First-principles data

| crystal | space group | case | theory | remark | electronic specific-heat coefficient γ [mJ/(mol K²)] | measured |
|---|---|---|---|---|---|---|
| AlCo₂ | Cmmm | (100)-oriented surface, slab thickness = 6.0 Å | PBEsol+DMFT | - | 58.68 | - |
| La2Fe2MnRhSi4 | C222 | - | PBEsol+DMFT | - | 28.92 | - |
| ScPt2Ni | I4/mmm | - | PBEsol+DMFT | - | 31.064 | - |
| Al₂Rh | Fm3̄m | - | PBEsol+DMFT | - | 3.429 | - |
| Ni₃Rh₂ | - | thin (001)-oriented layer, approximately 13 Å thick, {110} in cubic notation | PBEsol+DMFT | - | 40.420 | - |
| LaLuCu2O6 | R32 | at 12 GPa | PBEsol+DMFT | - | 5.16 | - |
| Rh4Ni5 | - | (100) film, about 8 Å thick ({110} on the underlying cubic axes), with Pt for the outermost Ni | PBEsol+DMFT | - | 86.895 | - |
| GeNi₂Sc₂ | Immm | (010) in-plane biaxial strain of +1% | PBEsol+DMFT | - | 9.050 | - |
| distrontium cuprate (Sr2CuO3) | Immm | - | PBEsol+DMFT | - | 2.748 | - |
| IrCo2NiGa4 | R-3m | (10-10) surface, 3.6 Å film | PBEsol+DMFT | - | 66.256 | - |
| Fe₆Ge₆Sc | P6/mmm | - | PBEsol+DMFT | not the ground state | 241.7 | - |
| CdNRhSr₂ | P4/mmm | -1% strain applied along the [001] axis | PBEsol+DMFT | - | 4.460 | - |
| NbB2 | P63/mmc | on the lattice of WB2 | PBEsol+DMFT | - | 0.831 | NbB2 (P6/mmm): Sommerfeld coefficient = 2.22 mJ/(mol K²) (roughly, below 10 K, by relaxation calorimetry, on a polycrystal) |
| NbVN2 | Imm2 | +2.4% uniaxial strain along [001] | PBEsol+DMFT | - | 0.864 | - |
| Se₄Sn₂Te₂V | C2/m | - | PBEsol+DMFT | not the ground state | 40.797 | - |
| As₂CaNi₂Y | P3̄m1 | - | PBEsol+DMFT | - | 4.626 | - |
| MgNi2P2 | I4/mmm | - | PBEsol+DMFT | - | 5.475 | - |
| Ag₄Pd₄Pt | I4/mmm | -2% strain applied along the [001] axis | PBEsol+DMFT | - | 9.639 | - |
| AgRhSe₂ | R3̄m | - | PBEsol+DMFT | - | 0.640 | - |
| AlCa₂Rh | R3m | (112̄0)-oriented surface, slab thickness = 4.2 Å | PBEsol+DMFT | - | 3.724 | - |
| V4N | Pm-3m | on the lattice of Mn4N | PBEsol+DMFT | - | 14.910 | - |
| PtPdGe2 | Pmn21 | - | PBEsol+DMFT | - | 2.396 | - |
| ordered NbSe₀.₇₅S₁.₂₅ | Cm | - | PBEsol+DMFT | - | 4.383 | - |
| CuS₃Ti | P2₁/m | - | PBEsol+DMFT | - | 3.895 | - |